DFT results

r2SCAN+rVV10 run on In2Se5 (C2/m) finished: modulus of rigidity = 13.1 GPa, Young's modulus = 32.9 GPa, Poisson's ratio = 0.26, ρ_calc = 5.44 g/cm^3, B = 20.5 GPa, universal anisotropy index (5G_V/GR + KV/KR − 6) = 1.6
r²SCAN run on In2Pt4Y3 (C2/m, monoclinic) finished: modulus of rigidity = 33.5 GPa, Young's modulus = 91.1 GPa, Poisson's ratio = 0.36, ρ_calc = 10.9 g/cm^3, B = 102 GPa, universal anisotropy index (5G_V/GR + KV/KR − 6) = 0.72
r²SCAN run on RbIO3 (R3m, rhombohedral) finished: modulus of rigidity = 16.7 GPa, Young's modulus = 41.3 GPa, Poisson's ratio = 0.24, ρ_calc = 4.61 g/cm^3, B = 26.2 GPa, universal anisotropy index (5G_V/GR + KV/KR − 6) = 0.16 [experiment: density 4.56 g/cm³]
r²SCAN run on AlAu2AgSr (I-4m2, tetragonal) finished: modulus of rigidity = 12.2 GPa, Young's modulus = 34.7 GPa, Poisson's ratio = 0.42, ρ_calc = 9.21 g/cm^3, B = 73.4 GPa, universal anisotropy index (5G_V/GR + KV/KR − 6) = 0.48
r²SCAN run on AlMn5Ta4 (P4/mmm, tetragonal) finished: modulus of rigidity = 106 GPa, Young's modulus = 267 GPa, Poisson's ratio = 0.26, ρ_calc = 11.8 g/cm^3, B = 187 GPa, universal anisotropy index (5G_V/GR + KV/KR − 6) = 0.08
r²SCAN run on Zr8C3N2 (C2/m) finished: modulus of rigidity = 97.2 GPa, Young's modulus = 243 GPa, Poisson's ratio = 0.25, ρ_calc = 6.47 g/cm^3, B = 161 GPa, universal anisotropy index (5G_V/GR + KV/KR − 6) = 0.40
r²SCAN run on In3YS6 (P21/m, monoclinic) finished: modulus of rigidity = 30.9 GPa, Young's modulus = 81.0 GPa, Poisson's ratio = 0.31, ρ_calc = 4.78 g/cm^3, B = 69.2 GPa, universal anisotropy index (5G_V/GR + KV/KR − 6) = 0.39 [experiment: In3YS6 (orthorhombic, Pbam): density 4.38 g/cm³ (directly measured density)]
r²SCAN run on Cu4Li (I4/m, tetragonal) finished: modulus of rigidity = 47 GPa, Young's modulus = 124 GPa
r²SCAN run on CsMoO2(PO4) (Fddd) finished: modulus of rigidity = 26.6 GPa, Young's modulus = 67.8 GPa, Poisson's ratio = 0.28, ρ_calc = 4.16 g/cm^3, B = 49.4 GPa, universal anisotropy index (5G_V/GR + KV/KR − 6) = 0.40
r²SCAN run on Sn2GeN4 (Fd-3m) finished: modulus of rigidity = 136 GPa, Young's modulus = 334 GPa
r²SCAN run on MnZr6As2 (P-62m, hexagonal) finished: modulus of rigidity = 61.8 GPa, Young's modulus = 157 GPa, Poisson's ratio = 0.27, ρ_calc = 6.98 g/cm^3, B = 113 GPa, universal anisotropy index (5G_V/GR + KV/KR − 6) = 0.42
r²SCAN run on RuScYO6 (P-31c, trigonal) finished: modulus of rigidity = 66.5 GPa, Young's modulus = 174 GPa, Poisson's ratio = 0.31, ρ_calc = 4.85 g/cm^3, B = 146 GPa, universal anisotropy index (5G_V/GR + KV/KR − 6) = 0.60
r²SCAN run on Y2TaC2 (C2/c) finished: modulus of rigidity = 89.6 GPa, Young's modulus = 216 GPa, Poisson's ratio = 0.21, ρ_calc = 7.34 g/cm^3, B = 121 GPa, universal anisotropy index (5G_V/GR + KV/KR − 6) = 0.32
r2SCAN+rVV10 run on GaInZnTe4 (I-4, tetragonal) finished: modulus of rigidity = 19.2 GPa, Young's modulus = 48.3 GPa, Poisson's ratio = 0.26, ρ_calc = 5.64 g/cm^3, B = 33.6 GPa, universal anisotropy index (5G_V/GR + KV/KR − 6) = 0.89
r2SCAN+rVV10 run on Y4As3 (R-3m) finished: modulus of rigidity = 38.3 GPa, Young's modulus = 96.0 GPa, Poisson's ratio = 0.25, ρ_calc = 5.19 g/cm^3, B = 64.9 GPa, universal anisotropy index (5G_V/GR + KV/KR − 6) = 0.08
r2SCAN+rVV10 run on ZrScAgSe4 (Imma, orthorhombic) finished: modulus of rigidity = 18.8 GPa, Young's modulus = 51.7 GPa, Poisson's ratio = 0.37, ρ_calc = 5.33 g/cm^3, B = 67.6 GPa, universal anisotropy index (5G_V/GR + KV/KR − 6) = 0.96
r²SCAN run on AlGa2CuLa (I-4m2, tetragonal) finished: modulus of rigidity = 54.8 GPa, Young's modulus = 136 GPa, Poisson's ratio = 0.24, ρ_calc = 6.40 g/cm^3, B = 87.8 GPa, universal anisotropy index (5G_V/GR + KV/KR − 6) = 0.15
r²SCAN run on CeCoGa (C2/m) finished: modulus of rigidity = 48 GPa, Young's modulus = 122 GPa
r²SCAN run on MoTa2Ti6 (P-3, trigonal) finished: modulus of rigidity = 48.2 GPa, Young's modulus = 130 GPa, Poisson's ratio = 0.35, ρ_calc = 8.02 g/cm^3, B = 143 GPa, universal anisotropy index (5G_V/GR + KV/KR − 6) = 0.80
r²SCAN run on Zr2B2C (P63/mmc, hexagonal) finished: modulus of rigidity = 202 GPa, Young's modulus = 471 GPa
r²SCAN run on K3O3N (I4cm, tetragonal) finished: modulus of rigidity = 12.7 GPa, Young's modulus = 32.6 GPa, Poisson's ratio = 0.28, ρ_calc = 2.24 g/cm^3, B = 24.5 GPa, universal anisotropy index (5G_V/GR + KV/KR − 6) = 0.51
r²SCAN run on Ga8FeDy2 (P4/mmm, tetragonal) finished: modulus of rigidity = 52.0 GPa, Young's modulus = 128 GPa, Poisson's ratio = 0.23, ρ_calc = 7.93 g/cm^3, B = 80.0 GPa, universal anisotropy index (5G_V/GR + KV/KR − 6) = 0.07
r2SCAN+U run on CaMnGeO4 (Pnma) finished: modulus of rigidity = 45.9 GPa, Young's modulus = 120 GPa, Poisson's ratio = 0.31, ρ_calc = 4.08 g/cm^3, B = 102 GPa, universal anisotropy index (5G_V/GR + KV/KR − 6) = 0.16
r²SCAN run on Zr3Mg4 (I4/mmm, tetragonal) finished: modulus of rigidity = 33.5 GPa, Young's modulus = 84.8 GPa, Poisson's ratio = 0.26, ρ_calc = 3.90 g/cm^3, B = 59.4 GPa, universal anisotropy index (5G_V/GR + KV/KR − 6) = 2.5
r²SCAN run on PdAsO4 (P2/m) finished: modulus of rigidity = 83 GPa, Young's modulus = 214 GPa
r²SCAN run on SnAg3Ca4 (R-3m, rhombohedral) finished: modulus of rigidity = 23.0 GPa, Young's modulus = 58.2 GPa, Poisson's ratio = 0.26, ρ_calc = 4.85 g/cm^3, B = 40.9 GPa, universal anisotropy index (5G_V/GR + KV/KR − 6) = 0.43
r²SCAN run on NiZr2 (C2/m, monoclinic) finished: modulus of rigidity = 39.8 GPa, Young's modulus = 107 GPa, Poisson's ratio = 0.35, ρ_calc = 7.10 g/cm^3, B = 114 GPa, universal anisotropy index (5G_V/GR + KV/KR − 6) = 0.70 [experiment: NiZr2 (CuAl2 (C16) type, I4/mcm): bulk modulus 119 GPa (extrapolated to 0 K); NiZr2 (I4/mcm): density 7.234 g/cm³ (single crystal, 293 K); NiZr2 (I4/mcm): Young's modulus 76.82 GPa (polycrystal, film, nanoindentation)]
r²SCAN run on NaTeO3 (R3) finished: modulus of rigidity = 49 GPa, Young's modulus = 124 GPa
r²SCAN run on RuCa2Cl6 (C2/m, monoclinic) finished: modulus of rigidity = 8 GPa, Young's modulus = 20 GPa
r²SCAN run on LuRu (Pm-3m) finished: modulus of rigidity = 56.7 GPa, Young's modulus = 149 GPa, Poisson's ratio = 0.32, ρ_calc = 12.6 g/cm^3, B = 136 GPa, universal anisotropy index (5G_V/GR + KV/KR − 6) = 0.35
r²SCAN run on HfS (I41md, tetragonal) finished: modulus of rigidity = 106 GPa, Young's modulus = 260 GPa, Poisson's ratio = 0.23, ρ_calc = 10.2 g/cm^3, B = 161 GPa, universal anisotropy index (5G_V/GR + KV/KR − 6) = 0.18
r²SCAN run on Zn4Ge5As6Te (F-43m, cubic) finished: modulus of rigidity = 40 GPa, Young's modulus = 101 GPa